At the r²SCAN level, MgPdAuGa [#47] shows an atomic volume of 15.9 A^3/atom.
According to DD-RSH-CAM, the point defect C_As in CdSiAsP [#9] has a (-1/0) charge transition level above the VBM of 0.02 eV and a (-1/0) charge transition level below the CBM of 1.81 eV.
At the r²SCAN level, La2Pt3 [Immm] shows a DOS(EF) of 0.53 per eV per atom.
According to r2SCAN with HSE06 band edges, the point defect N_i in Ba5Si2N6 [#19] has a (0/+1) charge transition level above the VBM of 0.79 eV, a (0/+1) charge transition level below the CBM of 1.69 eV, a (-1/0) charge transition level above the VBM of 1.68 eV, a (-1/0) charge transition level below the CBM of 0.80 eV and a (-3/-1) charge transition level above the VBM of 2.22 eV.
According to r²SCAN, Rb3CeF7 [Cm] has an electric field gradient Vzz at Ce of 1.49 ×10²¹ V/m² and an EFG asymmetry (Ce) of 0.55.
At the r2SCANh level, Pb4Ga4GeS12 [#114] shows a unit-cell edge length a of 12.774 Å and a cell parameter along the c axis of 6.226 Å. Experiment gives it a = 12.673, c = 6.128 Å.
According to r2SCAN+D3(BJ)-ATM, NbMoC2 [#189] (remark: doubtful: the average over energy may be far from the value at the Fermi level itself, and can even change the other way) has a DOS near EF (about ±0.4 eV) of 0.547 states/eV per atom.
At the r2SCAN+rVV10 level, C4H5O4NS [P-1] shows a number of 2p electrons per nitrogen atom in filled states of 4.0, a mean energy of the filled nitrogen 2p states measured from the valence band edge of -5.30 eV, a number of 3p electrons per sulfur atom in filled states of 1.4 and a mean energy of the filled sulfur 3p states measured from the valence band edge of -7.45 eV.
At the r²SCAN level, Na2PbMgF6 [#146] shows an average Bader charge of Na of 0.90 e, an average Bader charge of Pb of 1.59 e, an average Bader charge of Mg of 1.79 e and an average Bader charge of F of -0.86 e.
At the Stillinger-Weber (force field) level, ordered Cd0.2Hg0.4Zn0.4Te [#160] shows a C44 of 14.55 GPa, a Poisson's ratio from the Hill-averaged bulk and shear moduli of 0.333, a polycrystalline longitudinal elastic wave velocity vl of 3.239 km/s, a transverse wave speed cT in a polycrystalline solid of 1.622 km/s and a Debye temperature from elastic constants of 171.6 K.
At the r²SCAN level, La2Co2Sn2C [#12] shows an elastic tensor component C46 of 7.1 GPa.
At the r²SCAN level, K4SrNp3O12 [#229] shows a distance to the convex hull of 0.0 meV per atom, a cohesive energy of the solid of 5.51 eV per atom, a mass per unit volume of 5.91 g/cm^3 and a formation enthalpy with spin-orbit coupling of -2.933 eV per atom.
According to r2SCAN with HSE06 band edges, the point defect V_Pb in Pb2B2O5 [#1] (site 1a at 0.57 0.95 0.86, in the growth that favours it most) (remark: further charges may be stable) has a defect formation energy at mid-gap of 1.17 eV.
According to r2SCAN+rVV10, KPrSiS4 [#4] (at 600 K) has a phonon thermal conductivity of 0.56 W/(m·K), a lattice contribution to thermal conductivity in the isotopically pure limit of 0.56 W/(m·K), a lattice thermal conductivity of a polycrystal with 100 nm grains of 0.51 W/(m·K), a lattice thermal diffusivity αL of 0.35 mm²/s, a CV per unit volume of 1.59 MJ/(m³ K) and a mode-heat-capacity-weighted average anharmonic linewidth as a percentage of frequency of 7.3.
According to r²SCAN, Sc5PtGa4 [#123] has a Drude plasma frequency of 3.29 eV, a root-mean-square Fermi velocity of 4.74 ×10⁵ m/s, a figure of merit ρ0λ of 23.1 ×10⁻¹⁶ Ω m², a lowest plasma frequency ωp of 2.29 eV, a largest principal plasma frequency of 3.69 eV and a figure of merit ρλ along the optimal transport axis of 18.7 ×10⁻¹⁶ Ω m².
According to r2SCAN+rVV10, Rb4CaCd3Cl12 [#229] has a Cd–Cl nearest-neighbor distance of 2.56 Å, a Ca–Cl nearest-neighbor distance of 2.65 Å and a Rb–Cl nearest-neighbor distance of 3.69 Å.